Computed values

Within r2SCAN meta-GGA, ScPb2 [Cmcm] is found to have an atomic volume of 26.1 Å³ per atom.
TiAl2 [P-3m1] was studied in r2SCAN meta-GGA, where its atomic volume equals 16.4 Å³ per atom. In experiments on TiAl2 (Cmmm), the volume is 16.09 Å³/atom (diffraction).
RbSc(SO4)2 [C2/m] was studied in r²SCAN+rVV10, where its atomic volume equals 15.1 Å³ per atom.
rutile ruthenium dioxide (-1.5% isotropic strain within the (001) plane) was studied in GFN1-xTB (tight binding), where its atomic volume equals 10.3 Å³ per atom. Measurements on unstrained RuO2 (P42/mnm) find a volume of 10.45 Å³/atom (diffraction).
face-centered cubic gold was studied in DFT (PBE), where its atomic volume equals 17.9 Å³ per atom. In experiments on it, the volume is 16.96 Å³/atom (diffraction).
Within r2SCAN meta-GGA, Fe9Ge3O16 [Pm] is found to have an atomic volume of 10.4 Å³ per atom.
Within r²SCAN+rVV10, BaMg2F6 [P4/mmm] is found to have an atomic volume of 14.1 Å³ per atom.
V3Ga2B4 [P-6m2] was studied in DFT (PBE), where its atomic volume equals 10.8 Å³ per atom.
Within r²SCANh, tetragonal silver tantalate is found to have an atomic volume of 12.1 Å³ per atom. As measured, AgTaO3 (R3c) has a volume of 12.10 Å³/atom (diffraction).
Within DFT (PBEsol), Nb2AsC MAX phase is found to have an atomic volume of 14.0 Å³ per atom.
Within DFT (PBE), B1 zirconium carbide is found to have an atomic volume of 13.0 Å³ per atom. Experiment gives it a volume of 12.98 Å³/atom (298 K, diffraction).
tetragonal sodium niobate [P4/mbm] was studied in r2SCAN meta-GGA, where its atomic volume equals 11.9 Å³ per atom. Experiment gives NaNbO3 (Pbcm) a volume of 11.88 Å³/atom (diffraction).